Simulation summary

With DFT-r2SCAN, we obtain for BaSbF5 (Pbcm) a ΔHf of -3.27 eV/atom. With DFT-r2SCAN, we obtain for ZrVGe (P4/nmm) a ΔHf of -0.76 eV/atom. With DFT-r2SCAN, we obtain for MoNCl (Pmmn) a ΔHf of -0.72 eV/atom. Calculations on Ta3Mn3Co3Al2Ga (Imm2) with DFT-r2SCAN yield a ΔHf of -0.28 eV/atom. Calculations on Sr4AgAuO4F2 (C2/m) with SevenNet-l3i5 (machine-learned potential) yield a ΔHf of -2.38 eV/atom. Calculations on Zr2Zn3Al (Pmm2) with DFT-r2SCAN yield a ΔHf of -0.44 eV/atom. With r²SCANh, we obtain for CsErZnTe3 (Cmcm) a ΔHf of -1.36 eV/atom. With r²SCAN+rVV10, we obtain for Ba3CeVS6 (R-3c) a ΔHf of -2.23 eV/atom. Calculations on TaVPt2 (C2/m) with DFT-HSE06 yield a ΔHf of -0.71 eV/atom. Calculations on Sr2Pd2ZnGa (Ibam) with DFT-r2SCAN yield a ΔHf of -0.57 eV/atom. With DFT-PBEsol, we obtain for Sr4Sb2O (I4mm) a ΔHf of -1.62 eV/atom. Calculations on Sr4Cu3Zn (Pmm2) with DFT-r2SCAN yield a ΔHf of -0.07 eV/atom. Calculations on DyBi (Fm-3m) with DFT-r2SCAN yield a ΔHf of -1.11 eV/atom. Experiment gives it a formation enthalpy of -45 kcal/mol (NaCl type). With RPBE, we obtain for B2 YRh (Pm-3m) a ΔHf of -0.83 eV/atom. Measurements on it find a formation enthalpy of -152 kJ/mol. With HSE06+D3, we obtain for As2Se3 (C2/m) a ΔHf of -0.12 eV/atom. In experiments on As2Se3 (phase not stated), the formation enthalpy is -102.51 kJ/mol (single crystal, 298.15 K). Calculations on CaPtAl3 (Pnma) with DFT-r2SCAN yield a ΔHf of -0.77 eV/atom. Calculations on MnFeCo6 (P4/mmm) with DFT-r2SCAN yield a ΔHf of -0.09 eV/atom. Calculations on Rb3RhF7 (Cm) with DFT-r2SCAN yield a ΔHf of -2.50 eV/atom. Calculations on GaNbO4 (F-43m) with DFT-HSE06 yield a ΔHf of -2.39 eV/atom. Calculations on Cu2AuPSe4 (I-42m) with DFT-r2SCAN yield a ΔHf of -0.12 eV/atom. Calculations on Cu3Ti-type Cu3Sn with DFT-PBEsol yield a ΔHf of -0.02 eV/atom. When it is measured, the formation enthalpy is -32.8 kJ/mol (orthorhombic Cu3Ti type). Calculations on Mg5Pd2ZnIn2 (P4/mbm) with DFT-r2SCAN yield a ΔHf of -0.30 eV/atom. Calculations on NiZn3 (I4/mmm) with DFT-r2SCAN yield a ΔHf of -0.17 eV/atom. Calculations on PbCa3O4 (Pm-3m) with WC yield a ΔHf of -2.48 eV/atom.